Computed values

spinel Cr₂FeO₄
functional: r2SCAN
shear modulus (isotropic average): 64.8 GPa
aggregate Young's modulus: 175 GPa
polycrystalline Poisson's ratio ν: 0.351
stiffness matrix element C11: 257 GPa
stiffness matrix element C12: 164 GPa
stiffness matrix element C13: 164 GPa
experimental value: shear modulus = 104.9 GPa (chromite, spinel, single crystal, 298 K), C11 = 322 GPa (chromite, spinel, single crystal, 298 K), C12 = 143.7 GPa (chromite, single crystal, 298 K)

orthorhombic TmCaNaS₃ in Imm2, no. 44
functional: HSE06
remark: 4f levels left out
calculated Eg: 3.0 eV

monoclinic Ta₂TiSr₃O₉ in C2/m, no. 12
functional: r2SCAN+U
orbital-resolved DOS at EF for Sr 4d (eV⁻¹ per Sr atom): 0.033
orbital-resolved DOS at EF for Ti 3d (eV⁻¹ per Ti atom): 0.60
orbital-resolved DOS at EF for Ta 5d (eV⁻¹ per Ta atom): 0.58
orbital-resolved DOS at EF for O 2p (eV⁻¹ per O atom): 0.021

NiAs-type PtSn in P63/mmc, +1.5% biaxial strain in the (0001) plane, other dimensions held
functional: PBEsol
density of states within about 0.2 eV of the Fermi energy: 0.379 states/eV per atom
mean Fermi speed: 9.604 10⁵ m/s
strain energy per atom: 8.889 meV/atom
average in-plane normal stress (+ tensile, − compressive): 4.415 GPa

amorphous Ge35As30S35
functional: r2SCAN+rVV10
remark: a learned potential made the glass
dielectric constant (electronic part): 10.5
static dielectric constant κ: 14.7

trigonal BaGe₄O₉ in P321, no. 150, 1s core orbital of oxygen
functional: HSE06
core-level binding energy referenced to the VBM: 527.13 eV

AlBiTe in Pnma
functional: vdW-DF-cx
remark: doubtful: it includes the strain energy of another functional's geometry
formation energy: -0.3 eV per atom

rhombohedral IrNiCa₂ in R3m, no. 160
functional: r2SCAN+rVV10
Fermi-level density of states g(EF) in the presence of SOC: 0.94 per eV per atom
cohesive energy per atom with spin-orbit coupling (SOC): 4.24 eV per atom

orthorhombic CsBF₄ in Pnma, no. 62, Fᵢ
functional: r2SCAN with HSE06 band edges
unpaired-spin count for q = +1: 0.00
unpaired-spin count for q = 0: 1
unpaired-spin count for q = -1: 0.00

triclinic C₁₉H₁₁NO₂RuS in P1̄, no. 2
functional: r2SCAN+rVV10
N 2p PDOS per atom integrated over occupied states: 3.5
occupied N 2p band center relative to the valence band maximum: -5.51 eV
H 1s PDOS per atom integrated over occupied states: 0.7
occupied H 1s band center relative to the valence band maximum: -6.30 eV
Ru 4d PDOS per atom integrated over occupied states: 6.9
occupied Ru 4d band center relative to the valence band maximum: -2.58 eV

InAsP (P fraction 0.25)/InAlAs (In fraction 0.75) interface on InAs₀.₅₆₂₅P₀.₄₃₇₅(001)
functional: HSE06 with spin–orbit coupling
electron barrier from InAs₀.₇₅P₀.₂₅ into In₀.₇₅Al₀.₂₅As: 0.215 eV
hole barrier from InAs₀.₇₅P₀.₂₅ into In₀.₇₅Al₀.₂₅As: 0.059 eV
calculated energy gap of InAs₀.₇₅P₀.₂₅: 0.551 eV
calculated energy gap of In₀.₇₅Al₀.₂₅As: 0.824 eV

V12MoAu3 in Pmmm
functional: r2SCAN
V 3d PDOS per atom integrated over occupied states: 4.0
DOS-weighted average of E − EF over occupied V 3d states: -1.54 eV
Mo 4d PDOS per atom integrated over occupied states: 5.4
DOS-weighted average of E − EF over occupied Mo 4d states: -2.37 eV
Au 5d PDOS per atom integrated over occupied states: 9.4
DOS-weighted average of E − EF over occupied Au 5d states: -6.03 eV

tetragonal Ga₈AuY₂ in P4/mmm, no. 123
functional: r2SCAN
absorptive part of the interband relative permittivity at 3 eV: 16
absorptive part of the interband relative permittivity at 5 eV: 7.0

orthorhombic ZnCl₂
functional: r2SCAN+rVV10 and r2SCAN
Raman shift Δν̃ of the most intense peak: 230 1/cm
% of total integrated Raman intensity in the dominant peak: 48
Raman scattering efficiency of the most intense mode: 140 ×10⁻⁹ per cm per sr
Raman efficiency summed over all modes: 300 ×10⁻⁹ per cm per sr
average electronic dielectric constant: 2.98

rhombohedral MgB in R3̄m, no. 166
functional: r2SCAN
electrical resistivity at 300 K: 6 μΩ·cm

AgCuHgSnSe4 in I-4, (001) surface, ending in Ag (out of AgHg) over 2 Se
functional: r2SCAN+rVV10
WF: 5.7 eV

NbPtGa2 in P4/mmm
functional: r2SCAN
colour parameter L*: 77
CIELAB red-green coordinate a*: -1
b* (CIELAB color): 3
chroma C*: 3

orthorhombic BeLuKS₃ in Cmcm, no. 63
functional: r2SCAN shifted to the HSE06 gap
na(589 nm): 2.24
refractive index along the b axis at 589 nm: 2.11
refractive index n in the crystallographic c direction at λ = 589 nm: 2.23

trigonal Ga₄P₂AsSb in P3m1, no. 156
functional: r2SCANh
calculated Eg (direct): 0.418 eV

triclinic TiInK₂Cl₆ in P1̄, no. 2
functional: r2SCAN+U+rVV10
formation energy: -1.8 eV per atom

MgCdSSe in P4/mmm, Zn substituting for Mg, 1 in 8
functional: PBEsol
density of states within about 0.4 eV of the Fermi energy: 0.161 states/eV per atom

MoB in I41/amd
functional: HSE06
volume per atom: 10 A^3/atom
experimental value: volume = 10.23 Å³/atom (diffraction)

triclinic C₂₀H₁₆Cd₂N₁₀O₁₆ in P1̄, no. 2
functional: r2SCAN+rVV10
elastic stiffness C45: -6.4 GPa
elastic stiffness C46: 1.3 GPa
elastic stiffness C56: -1.2 GPa

trigonal V₂MgAg₂BaO₈ in P3̄, no. 147, Al_Mg
functional: r2SCAN with HSE06 band edges
remark: further charges may be stable
(0/+1) thermodynamic transition level above the valence band edge: 3.37 eV
donor ionization energy (0/+1): 1.06 eV

tetragonal NbHg₂Cl₅ in I4mm, no. 107
functional: HSE06
calculated Eg: 0.0 eV

LiLa2MoO6 in P21/c
functional: r2SCAN+U
magnetisation μ0M: 0.092 T

gamma′-GaSe in R-3m
functional: r2SCAN+rVV10
calculated Eg^dir: 1.29 eV
experimental value: GaSe (phase not stated): smallest direct gap = 2.11 eV (77 K, at zone centre, electroreflectance)

monoclinic MoTaCa₂O₆ in P2₁/c, no. 14
functional: r2SCAN+U
Mo 4d PDOS per atom integrated over occupied states: 4.1
occupied Mo 4d band center relative to the valence band maximum: -2.95 eV
Ta 5d PDOS per atom integrated over occupied states: 2.4
occupied Ta 5d band center relative to the valence band maximum: -5.22 eV
O 2p PDOS per atom integrated over occupied states: 5.1
occupied O 2p band center relative to the valence band maximum: -3.79 eV

monoclinic MnPS₃ in C2/m, no. 12
functional: GW (G0W0 from r2SCAN)
calculated Eg: 3.1 eV
experimental value: band gap = 3.0 eV (monoclinic)

tetragonal Cu₂Tl₃Br₂Cl₅ in I4/mmm, no. 139
functional: r2SCAN+U+rVV10
absolute local spin moment on Cu including SOC: 0.40 μ_B

half-Heusler BiNiSc
functional: HSE06 with spin–orbit coupling
undoped Seebeck coefficient at 300 K in the density-of-states scattering model: 277 uV/K
undoped Seebeck coefficient at 600 K in the density-of-states scattering model: 157 uV/K
undoped Seebeck coefficient at 900 K in the density-of-states scattering model: 116 uV/K

orthorhombic NiBaO₂ in Cmcm, no. 63, Mn_Ni
functional: r2SCAN with HSE06 band edges
zero-phonon line energy E_ZPL for capture of an electron by the defect with charge +1: 1.42 eV